[r2SCAN] protactinium niobium oxide PaNbO5 (space group Pnma), NSP calculation: mass density = 6.74 g/cm³, cohesive energy = 7.24 eV per atom
[RS-DDH] zinc indium gallium oxide Zn4InGaO7 (space group P6_3/mmc), +1% uniaxial deformation along [1-100]: calculated lowest direct bandgap = 3.389 eV
[r2SCAN] hafnium cobalt nickel arsenide Hf4CoNiAs2 (space group Pm): Fermi-level density of states = 0.45 per eV per atom
[r2SCAN shifted to the HSE06 gap with spin–orbit coupling] Ba2Ca3Bi4 (space group P21/c): long-wavelength refractive index = 3.89, optical dielectric constant = 15.1, RI at 589 nm = 3.17, long-wavelength birefringence = 0.789, 589 nm birefringence = 0.715, photon energy at which the direct absorption coefficient reaches 1 μm⁻¹ = 0.59 eV
[r2SCAN] full-Heusler Ni2MnSn: position of the strongest Raman peak = 141 1/cm
[r2SCAN+rVV10 with HSE06 band edges] titanium fluoride TiF4 (space group Pnma), point defect Va_F, 4c site at fractional coordinates (0.3, 0.25, 0.42), growth optimized for forming this defect (remark: further charges may be stable): formation energy (EF = Eg/2) = -1.02 eV
[r2SCAN] ordered ScMn2Si0.5Ge0.5C (space group Amm2), strained +2.25% in shear between [100] and [001]: mean nearest-neighbour (NN) spacing = 2.052 Å, shortest C–neighbor distance in the first coordination shell = 1.793 Å, d_max from C to its first coordination shell = 1.805 Å
[r2SCAN+rVV10] CdIn4As4S (space group R3m): average phonon frequency ⟨ω⟩ = 151 1/cm, Debye temperature from the mean lattice vibrational frequency = 289 K, largest gap in the vibrational density of states (VDOS) = 42 1/cm, ZPE = 28.1 meV/atom, specific heat at constant volume at 298 K = 0.261 kJ/(kg K)
[r2SCAN] Os2TiAl intermetallic (space group P6_3/mmc): V/N = 15.6 Å3/atom
[PET-OMat-S+D3(BJ) (machine-learned potential)] ordered Hg0.125Zn0.875S0.75Te0.25 (space group P3m1), +1% equibiaxial strain in (0001): V/N = 22.6 Å3/atom
[r2SCAN+rVV10] BaAgScTe2Se (space group Cmcm): density of states effective mass for electrons = 0.72 m_0, effective conduction band density of states (300 K) = 1.5e+19 cm⁻³, energy of the next conduction band above the lowest one = 0.14 eV, valence-band hole effective mass = 0.43 m_0, hole DOS mass mdh = 0.48 m_0, NV (300 K) = 8.4e+18 cm⁻³
[r2SCAN+rVV10 with HSE06 band edges] hexagonal Co(0001) contact on rhombohedral CdCl2(0001), coincidence cell 2 (remark: this method failed a lab check: a barrier's change between two metals on one substrate): n-type Schottky barrier = 0.221 eV, p-type Schottky barrier = 4.64 eV
[r2SCAN] B2S (space group I4_1/amd), (105) face (remark: may be polar): specific surface energy = 1.79 J/m2
[HSE06] potassium sodium tin oxide KNaSn2O3 (space group P2_13): calculated VBM–CBM gap = 1.43 eV
[r2SCAN+U] MnHfO4 (space group P2/c): average electron effective mass = 2.20 m_0
[r2SCAN+rVV10] cadmium phosphide CdP2 (space group Pna2_1): enthalpy of formation = -0.18 eV per atom
[HSE06] magnesium lithium indium sulfide Mg2LiInS4 (space group I-42m): calculated lowest direct bandgap = 3.840 eV
[r2SCAN with HSE06 band edges] SrSiN2 (space group P2_1/c), point defect Sm_Sr: number of unpaired electrons outside 4f shells in charge state +1 = 0.00, number of unpaired electrons outside 4f shells in charge state 0 = 1, number of unpaired electrons outside 4f shells in charge state -1 = 0.00
[r2SCAN] Zn3P2S8 (space group P-4n2): elastic modulus c11 = 61.3 GPa, elastic modulus c12 = 20.4 GPa, elastic modulus c13 = 36.4 GPa, elastic modulus c33 = 61.3 GPa, elastic modulus c44 = 35.3 GPa, elastic modulus c66 = 23.5 GPa
[r2SCAN] zirconium cobalt ruthenium boride ZrCo2RuB (space group P4/mmm): volume scaling exponent of the magnetic moment = 3.30, bulk modulus (K) = 206 GPa
[HSE06] defect chalcopyrite CdAl2Se4: calculated VBM–CBM gap = 3.13 eV [measured: band gap = 3.08 eV (13 K, optical energy gap)]
[r2SCAN] Sc3NiPd2 intermetallic (space group P-3m1): CIE L* = 70, CIELAB red-green coordinate a* = 6, yellowness (b*) = 17, CIELAB chroma = 18
[r2SCAN] lanthanum ruthenium phosphide La2RuP (space group Amm2), 99Ru Mössbauer spectrum: δ(Ru) relative to metallic Ru = -0.27 mm/s, nuclear quadrupole coupling constant of ruthenium = 0.57 mm/s, electric field gradient Vzz at Ru = 7.30 ×10²¹ V/m², quadrupole asymmetry parameter for ruthenium = 0.79
[r2SCAN] Ni5Al intermetallic (space group C2/m): volume scaling exponent of the magnetic moment = 1.44, bulk modulus (K) = 204 GPa
[r2SCAN] Y2RuIrAl (space group Imm2): resistivity–mean free path product along the worst axis = 27.1 ×10⁻¹⁶ Ω m²
[r2SCAN] platinum silver oxide PtAgO2 (space group P2/m): V/N = 13.6 Å3/atom
[r2SCAN with HSE06 band edges] anatase (TiO2), point defect Pd_i (remark: further charges may be stable): charge-state transition level (2+/4+) referenced to the VBM = 1.39 eV, charge-state transition level (2+/4+) under the CBM = 2.25 eV, charge-state transition level (+/2+) referenced to the VBM = 2.88 eV, charge-state transition level (+/2+) under the CBM = 0.75 eV, charge-state transition level (0/+) referenced to the VBM = 3.21 eV, charge-state transition level (0/+) under the CBM = 0.42 eV
[r2SCAN+rVV10] Ba2IrIn (space group Cm): mass density = 6.12 g/cm³
[r2SCAN] lithium yttrium chromium oxide LiYCr2O8 (space group I-4m2): ratio of bulk to shear moduli (K/G) = 2.64, longitudinal acoustic velocity = 6.01 km s⁻¹, S-wave velocity VS = 3.02 km s⁻¹, mean sound velocity vm = 3.38 km s⁻¹, θD = 432 K, minimum lattice thermal conductivity = 1.2 W/m·K
[r2SCAN+rVV10] In4Se5S (space group C2/m): reflectivity (450 nm) = 36 %, reflectivity (550 nm) = 32 %, reflectivity (633 nm) = 30 %, reflectivity (650 nm) = 30 %
[r2SCAN+rVV10] double perovskite Sr2LaBiO6: incompressibility = 121 GPa
[r2SCAN with spin–orbit coupling] TaCoNiRh (space group Pmmm): Rh orbital moment for magnetization along the c axis = 0.010 Bohr magnetons